Computed values

* SnFe2MgO6 (R3, no. 146): r²SCAN Curie temp. 575 K, molecular-field ordering temperature 789 K, paramagnetic Curie temperature θ_p -758 K, magnon bandwidth W 90 meV
* La4SiBiN (Cmcm, no. 63): r2SCAN+rVV10 magnetic moment 0.18 μ_B/atom
* C4H8ClF2NO2 (P21/c, no. 14): r2SCAN+rVV10 Cl NQCC (absolute value) 9.90 MHz, maximum chlorine nuclear quadrupole resonance (NQR) frequency 4.96 MHz
* Ag2Pt3Ni (P-3m1, no. 164): r²SCAN R at λ = 450 nm 54 %, R at λ = 550 nm 61 %, R at λ = 633 nm 68 %, R at λ = 650 nm 69 %
* Ni2In3 (P-3m1): r²SCAN ħω_ph at 50% of cumulative ρ(77 K) 14 meV
* FeCuO3 (R-3, no. 148): r2SCAN+U G 92 GPa, Young's modulus of elasticity 241 GPa
* orthorhombic USrO4: r2SCAN shifted to the HSE06 gap photon energy hν at the 1 per micron onset of direct absorption 4.37 eV, theoretical onset–gap separation (E_onset − E_gap) 0.33 eV, photon energy hν at the 10 per micron onset of direct absorption 4.77 eV, α_dir(589 nm) 0.00 per μm, ideal solar conversion efficiency of a 0.5 micron thick PV cell without phonon-assisted absorption 0.0 %
* alpha-quartz GeO2: r2SCAN+rVV10 magnetic moment 0.00 μ_B/atom
* Al6Zn2Ca (P4/mmm, no. 123): r²SCAN shortest Zn–Zn bond length 2.47 angstrom, closest Zn–Al contact distance 2.60 angstrom, shortest Al–Al bond length 2.84 angstrom, closest Ca–Zn contact distance 3.10 angstrom
* PtSi4C4Sn (P3m1), +1.5% biaxial strain in the (11-20) plane, other dimensions held: PBEsol lowest zone-centre optic mode frequency (negative when imaginary) 52.08 1/cm
* ZnRhFeNb (F-43m, no. 216): r²SCAN Nb 4d contribution to N(E_F) in states per eV per Nb atom 0.33, Fe 3d contribution to N(E_F) in states per eV per Fe atom 1.08, Rh 4d contribution to N(E_F) in states per eV per Rh atom 0.33, Zn 3d contribution to N(E_F) in states per eV per Zn atom 0.014
* (01-12)-oriented BaSeF6 surface (R-3m, no. 166), F-terminated, with 2 F beneath, from the bulk band edges: HSE06 E_vac − E_VBM 8.02 eV
* IrFe2O6 (P42/mnm, no. 136): r2SCAN+U DOS at the Fermi level (SOC included) 0.43 per eV per atom
* Mn2SrSb2 (I4/mmm, no. 139): HSE06 theoretical minimum direct band gap 1.23 eV
* MnCoIr6 (P4/mmm): r²SCAN interband imaginary permittivity ε″ at 0.5 eV 167, interband imaginary permittivity ε″ at 0.75 eV 106, interband imaginary permittivity ε″ at 1 eV 73, interband imaginary permittivity ε″ at 1.25 eV 57, interband imaginary permittivity ε″ at 1.5 eV 47, interband imaginary permittivity ε″ at 2 eV 39
* Pb3RuLa5 (P63/mcm, no. 193): r²SCAN V_zz at the Ru nucleus -0.47 ×10²¹ V/m², Ru-site field-gradient asymmetry parameter 0.00, Ru NQCC (absolute value) 5.27 MHz, maximum ruthenium nuclear quadrupole resonance (NQR) frequency 1.58 MHz, V_zz at the Pb nucleus 35.3 ×10²¹ V/m², Pb-site field-gradient asymmetry parameter 0.60
* SnRuMnTa (F-43m, no. 216): r²SCAN Ta RMS displacement per axis at 0 K 0.027 angstrom, Mn RMS displacement per axis at 0 K 0.037 angstrom, Ru RMS displacement per axis at 0 K 0.031 angstrom, Sn RMS displacement per axis at 0 K 0.030 angstrom
* C12H22Br2MgN10O6 (P-1): r2SCAN+rVV10 conduction-band density-of-states effective mass 10 m0, N_c at 300 K 8.2e+20 cm⁻³, splitting between the lowest and second-lowest conduction bands 0.12 eV, hole eff. mass 9.7 m0, valence-band density-of-states effective mass 8.0 m0, valence band effective density of states N_v at 300 K 5.7e+20 cm⁻³
* TaTi4S5 (P-6m2, no. 187): isotropic Eliashberg theory in r2SCAN r2SCAN superconducting transition temperature from isotropic Eliashberg theory 0.0 K
* C14H30O22S2Zn (P-1): r2SCAN+rVV10 hole mass along the b-axis 3.5 m0
* SrZn2 (P6/mmm): SevenNet-0 (machine-learned potential) ΔH_f -0.24 eV atom⁻¹
* Zn4Rh5Si (P4/mmm, no. 123): r²SCAN R at λ = 450 nm 48 %, R at λ = 550 nm 50 %, R at λ = 633 nm 54 %, R at λ = 650 nm 54 %
* Ni5CaSi3 (Cmcm, no. 63): r²SCAN mean atoms-in-molecules (AIM) charge on Ca 1.43 e, mean atoms-in-molecules (AIM) charge on Ni -0.43 e, mean atoms-in-molecules (AIM) charge on Si 0.25 e
* pyrite-type PtO2: HSE06 theoretical minimum direct band gap 1.59 eV, theoretical energy gap including spin-orbit interaction 1.05 eV, theoretical lowest direct bandgap including spin-orbit interaction 1.58 eV; vs experimental value: PtO2 (P-3m1): band gap 1.8 eV (nanostructure, quoted from Jin et al.)